DFT results

* Ba2O13Zr6 (C2/m): DFT-r2SCAN unit cell dimension a 15.78 angstrom, unit-cell edge length b 4.175 angstrom, length of lattice vector c 9.804 angstrom
* TaCr2C2N (Amm2): DFT-r2SCAN unit cell dimension a 2.702 angstrom, unit-cell edge length b 8.395 angstrom, length of lattice vector c 4.852 angstrom, density ρ 9.745 g/cm^3, average distance from each atom to its closest neighbor 2.084 angstrom, average distance d_avg from Ta to the 6 nearest atoms 2.175 angstrom
* Cd6Pb2S3Se5 (Cm), Te_{S} (site 2 of 3), 1 in 6: DFT-PBEsol unit cell dimension a 29.17 angstrom, unit-cell edge length b 4.352 angstrom, length of lattice vector c 7.665 angstrom, average bond length at the dopant site (4 nearest neighbors) 2.801 angstrom, relative change in mean atomic volume 2.107 %
* S3Ti (P21/m): r2SCAN+rVV10 unit cell dimension a 4.996 angstrom, unit-cell edge length b 3.403 angstrom, length of lattice vector c 8.817 angstrom [observed: a = 4.968, b = 3.401, c = 8.81 Å (295 K, powder X-ray diffraction, on the paper's own axes)]
* Al2GaInP4 (P-42m): DFT-r2SCAN unit cell dimension a 5.579 angstrom, length of lattice vector c 5.555 angstrom, density ρ 3.480 g/cm^3, average distance from each atom to its closest neighbor 2.396 angstrom, smallest first-neighbour distance of indium 2.516 angstrom, longest In bond length in the first coordination shell 2.516 angstrom
* α-O2Se, at 1.5 GPa: r2SCAN+D3(BJ) unit cell dimension a 8.135 angstrom, length of lattice vector c 5.032 angstrom, density ρ 4.426 g/cm^3, average distance from each atom to its closest neighbor 1.695 angstrom, smallest first-neighbour distance of selenium 1.641 angstrom, longest Se bond length in the first coordination shell 1.803 angstrom [observed: O2Se (selenolite, tetragonal, P42/mbc) at ambient pressure: density 4.161 g/cm³ (299 K, X-ray diffraction); O2Se (tetragonal, P42/mbc) at ambient pressure: a = 8.353, c = 5.051 Å]
* defect chalcopyrite HgGa2Se4 (I-4): DFT-PBE unit cell dimension a 5.867 angstrom, length of lattice vector c 11.018 angstrom [observed: a = 5.715, c = 10.78 Å (defect chalcopyrite, 298 K)]
* Co2IrNiSi4 (Pmmm): DFT-r2SCAN unit cell dimension a 3.201 angstrom, unit-cell edge length b 3.783 angstrom, length of lattice vector c 7.468 angstrom, density ρ 8.834 g/cm^3, average distance from each atom to its closest neighbor 2.427 angstrom